Calculated properties

crystal, symmetry, observed, theory, result
monoclinic iron tetrafluoride, "P2₁/c, no. 14", -, r²SCAN+U+rVV10, Neel temperature 26 K; mean field temperature 84 K; Curie Weiss temperature -123 K; magnon bandwidth 11 meV; fastest magnon speed 3.6 km/s
triclinic Fe₄PbAs₁₀O₂₂, "P1̄, no. 2", -, r²SCAN+U+rVV10, Neel temperature 15 K; mean field temperature 80 K; Curie Weiss temperature -78 K; magnon bandwidth 10 meV; fastest magnon speed 1.8 km/s
CrPS4, C2/m, "Néel temperature 36 K (bulk, A-type, approximate)", r²SCAN+rVV10, Neel temperature 35 K; mean field temperature 107 K; Curie Weiss temperature 107 K; magnon bandwidth 40 meV
triclinic RbCoS₂O₈, "P1̄, no. 2", -, r²SCAN+U, Neel temperature 13 K; mean field temperature 34 K; Curie Weiss temperature -28 K; magnon bandwidth 4.8 meV; fastest magnon speed 2.8 km/s
trigonal Ru₂MgSr₃O₉, "P3̄m1, no. 164", -, r²SCAN, Neel temperature 242 K; mean field temperature 433 K; Curie Weiss temperature -706 K; magnon bandwidth 93 meV; fastest magnon speed 48 km/s; slowest magnon speed 23 km/s
cubic AgKFr₂F₆, "Fm3̄m, no. 225", -, r²SCAN, Neel temperature 5.4 K; mean field temperature 7.3 K; Curie Weiss temperature -8.8 K; magnon bandwidth 2.1 meV
rhombohedral CoCeF₆, "R3̄m, no. 166", -, r²SCAN+U, Neel temperature 9.4 K; mean field temperature 12 K; Curie Weiss temperature 9.3 K; magnon bandwidth 4.2 meV
rhombohedral In₂ScFeO₆, "R3, no. 146", -, r²SCAN+U, Neel temperature 4.9 K; mean field temperature 6.4 K; Curie Weiss temperature -9.5 K; magnon bandwidth 0.76 meV; fastest magnon speed 0.51 km/s
orthorhombic vanadium(III) phosphate, "Pnma, no. 62", "VPO4 (Cmcm): Néel temperature 25.5 K (into an incommensurate order, by neutron diffraction, on a powder)", r²SCAN+U, Neel temperature 28 K; mean field temperature 41 K; Curie Weiss temperature 27 K; magnon bandwidth 19 meV; fastest magnon speed 1.8 km/s; slowest magnon speed 1.3 km/s